Computed values

Formula  Symmetry  System  Method  Remark  Result  measured
MgCdZn2S4  I-42m  +2.25% biaxial strain in the (001) plane  r2SCAN  -  electron effective mass 0.21 m₀  -
MgSn  P-6m2, hexagonal  -  rMS-RPBEl  doubtful  average vF 12.63 10⁵ m/s  -
HfZr2GeO8  Cmm2, orthorhombic  constrained to the HfTi2GeO8 lattice  r2SCAN  -  lowest optical-branch frequency at the BZ center (negative for an imaginary mode) -120.7 cm⁻¹; average electronic part of the relative permittivity 4.452; long-wavelength index of refraction (isotropic average) 2.110  -
Mo2O5  C2/m, monoclinic  -  r²SCAN+U  -  largest atomic magnetic moment 1.51 μ_B; μ0M 0.00 T; energy gain of the FM state over the most stable alternative spin configuration -22 meV per magnetic atom  -
CaAu4As2  R-3m  -  r2SCAN  -  shortest Au–As distance 2.62 Å; shortest Ca–As distance 3.14 Å  -
La2RuAgIn  P21/m  -  r2SCAN  -  shortest Ru–In distance 2.72 Å; shortest La–Ru distance 2.80 Å; shortest Ag–In distance 2.90 Å  -
Ca3Au7Si4  Imm2  -  r2SCAN  -  intensity reflection coefficient at 450 nm 53 %; intensity reflection coefficient at 550 nm 50 %; intensity reflection coefficient at 633 nm 55 %; intensity reflection coefficient at 650 nm 56 %  -
Ti6Fe5Rh  Cmmm, orthorhombic  -  r2SCAN  -  density of electronic states at εF 0.44 per eV per atom  -
Sn2TeSe6  C2/m  (40-1) surface, ending in Se over Sn and, on the other side, ending in Se over Te  r²SCAN+rVV10  -  mean specific surface energy 0.28 J/m²; mean direction-averaged surface stress (tensile positive) 0.3 N/m  -
HfTi3Ga4Sb4  I4mm, tetragonal  -  PET-MAD-S 1.6 (machine-learned potential)  -  lowest optical-branch frequency at the BZ center (negative for an imaginary mode) 70.13 cm⁻¹  -
Hf8FeCoZn2  I4/mmm, tetragonal  -  r2SCAN  -  cell volume per atom 18.6 Å^3/atom  -
RaTeSe2  Pm, monoclinic  -  r²SCAN+rVV10  -  shortest Te–Se distance 2.62 Å; shortest Ra–Se distance 3.48 Å  -
Ba2Mg3Si4  C2/m, monoclinic  conduction electrons  HSE06 with spin–orbit coupling  -  thermopower at 300 K for a doping level of 1e+18 cm⁻³ -1 μV K⁻¹; thermopower at 300 K for a doping level of 1e+19 cm⁻³ -2 μV K⁻¹; thermopower at 300 K for a doping level of 1e+20 cm⁻³ -10 μV K⁻¹; thermopower at 300 K for a doping level of 1e+21 cm⁻³ -41 μV K⁻¹  -
YInO3  P63cm  -  DD-RSH-CAM with spin-orbit coupling  -  calculated bandgap 4.73 eV  band gap = 3.8 eV (powder, diffuse reflectance edge)
Zn3V2O8  C2/c  -  r²SCAN shifted to the HSE06 gap  -  589 nm refractive index along an indicatrix axis inclined at 13° to a 2.07; refractive index (589 nm, 33° from c) 2.09; nb(589 nm) 2.14  -
HfTi2Mn  Immm, orthorhombic  (011) surface, Hf-terminated, with Ti beneath  r2SCAN  -  work function 3.51 eV  -